First-principles data

Crystal & Symmetry & Case & Method & Remark & Result & experiment \\
\hline
Ge3S5Se & Cm & - & HSE06 & - & calculated minimum vertical band gap 1.013 eV & - \\
AsGaIn2P2 & #119 & under biaxial strain of +3% in the (001) plane, other dimensions fixed & HSE06 & - & calculated minimum vertical band gap 0.883 eV & - \\
ordered KSe0.5S0.5 & #186 & under biaxial strain of +4.5% in the (0001) plane, other dimensions fixed & LDA & - & calculated minimum vertical band gap 1.151 eV & - \\
changchengite (BiIrS) & - & uniaxially strained by -1.2% along [001] & DD-r2SCANH & - & calculated minimum vertical band gap 1.578 eV & - \\
Mg2Pb3S3Se2 & R-3m & -1% biaxial strain in the (10-10) plane & r2SCAN+rVV10+SOC & - & calculated minimum vertical band gap 0.758 eV & - \\
ordered CdTe0.75Se0.25 & #215 & - & r²SCAN & - & calculated minimum vertical band gap 1.014 eV & - \\
chalcopyrite MgSiAs2 & I-42d & +2.25% shear strain between [100] and [001] & QSGW & - & calculated minimum vertical band gap 1.949 eV; median ħω of optical transitions 5.028 eV & unstrained MgSiAs2 (I-42d): optical gap 1.83 eV (at an unstated temperature) \\
CdLi2Te2 & #11 & pressurized to 1 GPa & PBEsol & - & calculated minimum vertical band gap 1.127 eV & - \\
InAlPAs & P3m1 & -1.5% uniaxial strain along [1-100] & HSE06 & - & calculated minimum vertical band gap 2.018 eV & - \\
Hg2SnTe4Zn & #156 & - & r2SCAN0 & doubtful & calculated minimum vertical band gap 1.334 eV & - \\
ordered SrS0.5Te0.5 & #160 & - & HSE06 & - & calculated minimum vertical band gap 2.978 eV & - \\
ordered In0.25Ga0.75As & #121 & - & PBEsol & doubtful: the gap is so narrow that the bands may be crossed or inverted & calculated minimum vertical band gap 0.132 eV & In0.25Ga0.75As (alloy, F-43m): band gap 1.18 eV (film, strained on GaAs, optical measurement) \\
half-Heusler GePtTi & - & - & evGW0@r2SCAN & - & calculated minimum vertical band gap 2.386 eV & - \\
Ba2F8Ge & #12 & - & evGW0@r2SCAN & - & calculated minimum vertical band gap 9.922 eV & - \\
ordered Hf0.25Ti0.75O2 & #8 & under biaxial strain of -2% in the (100) plane & r²SCAN & - & calculated minimum vertical band gap 3.137 eV & - \\
Cu2HgIn2Se5 & Cm & - & HSE06 & - & calculated minimum vertical band gap 0.404 eV & - \\